Computed values

r2SCAN+rVV10 predicts that LaAuSb (space group P63/mmc) has a density of 9.51 g/cm³, an energy above competing phases of 2 meV/atom, a cohesive energy of 4.72 eV/atom and a states at Fermi level of 0.04 per eV per atom.
PET-OMat-S (machine-learned potential) predicts that ZnNiSe2 (space group R-3m) ((0001) plane strained biaxially by -2.4%) has a lowest optical phonon at the zone centre (negative if imaginary) of 73.27 cm⁻¹.
r2SCAN gives ThY (space group R-3m) a density of 8.28 g/cm³, an energy above competing phases of 57 meV/atom, a cohesive energy of 4.97 eV/atom and a states at Fermi level of 1.43 per eV per atom.
LDA gives InSc2N3 (space group P3m1) a calculated band gap of 1.80 eV.
r2SCAN gives CaSiN2 (space group I-42d) a net magnetic moment of 0.00 μB/atom.
r2SCAN gives VBaLiO4 (space group I-4) a calculated band gap of 4.31 eV.
DD-r2SCANH with spin-orbit coupling gives alpha-ZrNCl (space group Pmmn) a calculated band gap of 3.56 eV. In the lab, ZrNCl (R-3m) shows a band gap of 2.5 eV.
PBE predicts that Sr2MgWO6 (space group I4/m) (-3% biaxial strain in the (001) plane) has a volume of 12.3 Å³/atom.